Simulation summary

| compound | symmetry | experiment | functional | result |
|---|---|---|---|---|
| hexagonal AgAu5Zn3 | #193 | - | r²SCAN | E_hull 18 meV/atom; atomisation energy per atom 2.88 eV atom⁻¹; D(E_F) 0.26 per eV per atom; bare Sommerfeld coefficient 5.49 mJ/(mol K²); D_calc 14.52 g/cm^3; heat of formation with spin-orbit effects included -0.169 eV atom⁻¹ |
| orthorhombic HfMg3Pt2 | #26 | - | r²SCAN | E_hull 47 meV/atom; atomisation energy per atom 4.58 eV atom⁻¹; D(E_F) 0.47 per eV per atom; bare Sommerfeld coefficient 6.60 mJ/(mol K²); D_calc 9.62 g/cm^3; heat of formation with spin-orbit effects included -0.757 eV atom⁻¹ |
| tetragonal CrSi2Ti2 | #127 | - | r²SCAN | E_hull 46 meV/atom; atomisation energy per atom 5.05 eV atom⁻¹; D(E_F) 0.44 per eV per atom; bare Sommerfeld coefficient 5.20 mJ/(mol K²); D_calc 4.75 g/cm^3 |
| Sc2Fe3Ge | P63/mmc | - | r²SCAN | E_hull 44 meV/atom; atomisation energy per atom 4.71 eV atom⁻¹; D(E_F) 0.18 per eV per atom; bare Sommerfeld coefficient 2.58 mJ/(mol K²); D_calc 6.11 g/cm^3 |
| Co5Al4Ge | P4/mmm | - | r²SCAN | E_hull 37 meV/atom; atomisation energy per atom 4.60 eV atom⁻¹; D(E_F) 0.26 per eV per atom; bare Sommerfeld coefficient 6.1 mJ/(mol K²); D_calc 6.86 g/cm^3 |
| tetragonal Ag2Zr | #139 | - | r²SCAN | E_hull 37 meV/atom; atomisation energy per atom 3.86 eV atom⁻¹; D(E_F) 0.29 per eV per atom; bare Sommerfeld coefficient 2.04 mJ/(mol K²); D_calc 8.99 g/cm^3 |
| Mn2Pd5Ge | Pbam | - | r²SCAN | E_hull 0.0 meV/atom; atomisation energy per atom 4.37 eV atom⁻¹; D(E_F) 0.21 per eV per atom; bare Sommerfeld coefficient 3.92 mJ/(mol K²); D_calc 10.01 g/cm^3 |
| cubic CrEu2H6 | #225 | - | r²SCAN | E_hull 5 meV/atom; atomisation energy per atom 2.93 eV atom⁻¹; D(E_F) 0.46 per eV per atom; bare Sommerfeld coefficient 9.72 mJ/(mol K²); D_calc 5.95 g/cm^3 |
| SrEuCdO2Cl2 | Cm | - | r²SCAN | E_hull 133 meV/atom; atomisation energy per atom 4.32 eV atom⁻¹; D(E_F) 0.15 per eV per atom; bare Sommerfeld coefficient 2.52 mJ/(mol K²); D_calc 5.04 g/cm^3 |
| hexagonal CInTa2 | #194 | - | r²SCAN | E_hull 59 meV/atom; atomisation energy per atom 6.95 eV atom⁻¹; D(E_F) 0.40 per eV per atom; bare Sommerfeld coefficient 3.76 mJ/(mol K²); D_calc 13.07 g/cm^3; heat of formation with spin-orbit effects included -0.468 eV atom⁻¹ |
| tetragonal In11La3Pt | #123 | - | r²SCAN | E_hull 2 meV/atom; atomisation energy per atom 3.53 eV atom⁻¹; D(E_F) 0.43 per eV per atom; bare Sommerfeld coefficient 15.0 mJ/(mol K²); D_calc 8.01 g/cm^3; heat of formation with spin-orbit effects included -0.603 eV atom⁻¹ |
| tetragonal Co4Ge3La2P | #99 | - | r²SCAN | E_hull 8 meV/atom; atomisation energy per atom 4.83 eV atom⁻¹; D(E_F) 0.59 per eV per atom; bare Sommerfeld coefficient 14.0 mJ/(mol K²); D_calc 7.54 g/cm^3 |
| orthorhombic BeMnNaSe3 | #63 | - | r²SCAN | E_hull 33 meV/atom; atomisation energy per atom 3.57 eV atom⁻¹; D(E_F) 0.23 per eV per atom; bare Sommerfeld coefficient 3.24 mJ/(mol K²); D_calc 4.30 g/cm^3 |
| tetragonal Pd6SiZn | #139 | - | r²SCAN | E_hull 86 meV/atom; atomisation energy per atom 4.24 eV atom⁻¹; D(E_F) 0.46 per eV per atom; bare Sommerfeld coefficient 8.72 mJ/(mol K²); D_calc 10.66 g/cm^3 |
| Rb2InBiH | P21/m | - | r2SCAN+rVV10 | E_hull 59 meV/atom; atomisation energy per atom 2.16 eV atom⁻¹; D(E_F) 0.10 per eV per atom; bare Sommerfeld coefficient 1.25 mJ/(mol K²); D_calc 5.06 g/cm^3; heat of formation with spin-orbit effects included -0.320 eV atom⁻¹ |
| orthorhombic Co3Ga9Tm2 | #63 | - | r²SCAN | E_hull 0.0 meV/atom; D(E_F) 0.34 per eV per atom; bare Sommerfeld coefficient 11.2 mJ/(mol K²); D_calc 8.97 g/cm^3 |
| monoclinic Cu3S3SeSn | #8 | - | r²SCAN | E_hull 3 meV/atom; atomisation energy per atom 3.70 eV atom⁻¹; D(E_F) 0.50 per eV per atom; bare Sommerfeld coefficient 9.36 mJ/(mol K²); D_calc 5.04 g/cm^3; heat of formation with spin-orbit effects included -0.408 eV atom⁻¹ |
| tetragonal La5Sn3 | #140 | - | r²SCAN | E_hull 0.0 meV/atom; atomisation energy per atom 4.51 eV atom⁻¹; D(E_F) 0.83 per eV per atom; bare Sommerfeld coefficient 15.68 mJ/(mol K²); D_calc 6.53 g/cm^3; heat of formation with spin-orbit effects included -0.835 eV atom⁻¹ |
| rhombohedral CoSe6Ti3 | #148 | - | r²SCAN | E_hull 6 meV/atom; atomisation energy per atom 4.56 eV atom⁻¹; D(E_F) 0.44 per eV per atom; bare Sommerfeld coefficient 10.3 mJ/(mol K²); D_calc 5.64 g/cm^3 |
| SrPt2Au3 | P6/mmm | - | r²SCAN | E_hull 65 meV/atom; atomisation energy per atom 4.38 eV atom⁻¹; D(E_F) 0.37 per eV per atom; bare Sommerfeld coefficient 5.22 mJ/(mol K²); D_calc 14.62 g/cm^3; heat of formation with spin-orbit effects included -0.470 eV atom⁻¹ |
| Sn2PTe | R-3m | - | r2SCAN+rVV10 | E_hull 64 meV/atom; atomisation energy per atom 3.36 eV atom⁻¹; D(E_F) 0.50 per eV per atom; bare Sommerfeld coefficient 4.72 mJ/(mol K²); D_calc 6.37 g/cm^3; heat of formation with spin-orbit effects included -0.101 eV atom⁻¹ |
| tetragonal Ga2IrPd | #123 | - | r²SCAN | E_hull 46 meV/atom; atomisation energy per atom 4.74 eV atom⁻¹; D(E_F) 0.26 per eV per atom; bare Sommerfeld coefficient 2.48 mJ/(mol K²); D_calc 12.77 g/cm^3; heat of formation with spin-orbit effects included -0.492 eV atom⁻¹ |
| RuO2 | P21/c | RuO2 (P42/mnm): cohesive energy 5.02 eV per atom (heats of formation), Sommerfeld coefficient 5.13 mJ/(mol K²) (from 1.1 to 10 K, from the heat capacity, on a single crystal); RuO2 (rutile, P42/mnm): density 6.97 g/cm³ | r²SCAN | E_hull 42 meV/atom; atomisation energy per atom 5.14 eV atom⁻¹; D(E_F) 0.24 per eV per atom; bare Sommerfeld coefficient 1.68 mJ/(mol K²); D_calc 7.24 g/cm^3 |
| La2TiIr3P4 | P-4m2 | - | r²SCAN | E_hull 68 meV/atom; atomisation energy per atom 5.96 eV atom⁻¹; D(E_F) 0.25 per eV per atom; bare Sommerfeld coefficient 5.8 mJ/(mol K²); D_calc 9.71 g/cm^3; heat of formation with spin-orbit effects included -1.206 eV atom⁻¹ |